Benchmark for monoclinic As2Te3

### Volume
| source | value | notes |
|---|---|---|
| lab | 28.35 Å³/atom | 300 K, diffraction |
| lab | 28.47 Å³/atom | diffraction |
| lab | 28.45 Å³/atom | diffraction |
| lab | 28.25 Å³/atom | diffraction |
| HSE06 | 30.25 Å³/atom | calculated |
| SevenNet-0+D3(BJ) (machine-learned potential) | 27.42 Å³/atom | calculated |
| PBEsol+D3 | 26.45 Å³/atom | calculated |
| HSE06+D3 | 28.53 Å³/atom | calculated |
| r²SCAN+rVV10, at 300 K with vibrations | 29.62 Å³/atom | calculated |
| PBE0 | 30.46 Å³/atom | calculated |
| r2SCAN | 30.8 Å³/atom | calculated |
| OFR2 | 28.54 Å³/atom | calculated |
| BEEF-vdW | 31.74 Å³/atom | calculated |
| vdW-DF3-opt2 | 28.5 Å³/atom | calculated |
| LAK | 33.83 Å³/atom | calculated |
| PBE | 30.85 Å³/atom | calculated |
| PBEsol | 27.61 Å³/atom | calculated |
| LDA | 26.83 Å³/atom | calculated |

### Band gap
| source | value | notes |
|---|---|---|
| lab | 1.0 eV | 298 K |
| lab | 0.43 eV | - |
| lab | 0.46 eV | alpha, monoclinic |
| BEEF-vdW | 0.45 eV | calculated |
| revPBE+D3 | 0.00 eV | calculated |
| CAM-B3LYP | 3.11 eV | calculated |
| r2SCAN | 0.53 eV | calculated |
| TPSSh | 0.81 eV | calculated |
| vdW-DF-C09 | 0.43 eV | calculated |
| GW (G0W0 from r²SCAN) | 0.75 eV | calculated |
| PBEsol | 0.22 eV | calculated |
| HSE06 | 0.76 eV | calculated |
| LDA | 0.39 eV | calculated |
| PBEsol+D3(BJ) | 0.39 eV | calculated |
| PBE | 0.44 eV | calculated |
| PBE0 | 1.19 eV | calculated |
| vdW-DF3-opt2 | 0.27 eV | calculated |

### Bulk modulus
| source | value | notes |
|---|---|---|
| lab | 24 GPa | powder, high-pressure X-ray diffraction |
| PBE | 14.4 GPa | calculated |
| revTPSS | 23.8 GPa | calculated |
| AM05, Reuss's bound, as under hydrostatic pressure | 16.6 GPa | calculated |
| r2SCAN | 18.3 GPa | calculated |
| optB88-vdW | 25.6 GPa | calculated |
| PBEsol, Reuss's bound, as under hydrostatic pressure | 28.7 GPa | calculated |
| PBE, Reuss's bound, as under hydrostatic pressure | 10.2 GPa | calculated |
| r²SCAN0, Reuss's bound, as under hydrostatic pressure | 12.4 GPa | calculated |
| BEEF-vdW, Reuss's bound, as under hydrostatic pressure | 13.7 GPa | calculated |
| vdW-DF2, Reuss's bound, as under hydrostatic pressure | 15.7 GPa | calculated |
| vdW-DF3-opt2, Reuss's bound, as under hydrostatic pressure | 29.8 GPa | calculated |
| LDA | 37.5 GPa | calculated |
| optB88-vdW, Reuss's bound, as under hydrostatic pressure | 23.3 GPa | calculated |
| PBEsol | 31.1 GPa | calculated |

### Formation energy
| source | value | notes |
|---|---|---|
| lab | -37.7 kJ/mol, or -0.0781 eV/atom | formation enthalpy, monoclinic, 298.15 K |
| PBEsol | -0.014 eV/atom | calculated |
| rev-vdW-DF2 | -0.011 eV/atom | calculated |
| MS2 | -0.009 eV/atom | calculated |
| PBE0 | 0.015 eV/atom | calculated |
| r²SCAN+D4 | -0.003 eV/atom | calculated |
| HSE06 | 0.006 eV/atom | calculated |
| PBE | -0.015 eV/atom | calculated |
| LDA | -0.011 eV/atom | calculated |
| HSEsol | -0.012 eV/atom | calculated |
| revPBE+D3 | -0.01 eV/atom | calculated |
| r2SCAN | 0.001 eV/atom | calculated |
| vdW-DF3-opt2 | -0.011 eV/atom | calculated |
| vdW-DF-cx | -0.014 eV/atom | calculated |
| AM05 | -0.018 eV/atom | calculated |

### Lattice thermal conductivity at 300 K
| source | value | notes |
|---|---|---|
| lab | 0.025 W/(cm K), or 2.5 W/(m K) | thermal conductivity, 300 K, lattice part |
| Boltzmann equation in PET-MAD, on a structure that the potential relaxed and DFT didn't, by the Boltzmann equation in a learned potential | 1.32 W/(m K) | calculated |
| r²SCAN+rVV10 | 1.3 W/(m K) | calculated |
| Boltzmann equation in r²SCAN+rVV10 | 1.26 W/(m K) | calculated |
| Boltzmann equation in PET-MAD (on a structure that the potential relaxed and DFT didn't), by the Boltzmann equation in a learned potential | 1.3 W/(m K) | calculated |

### Transverse speed of sound
| source | value | notes |
|---|---|---|
| lab | 1 km/s | single crystal |
| r²SCAN+rVV10 | 1.74 km/s | calculated |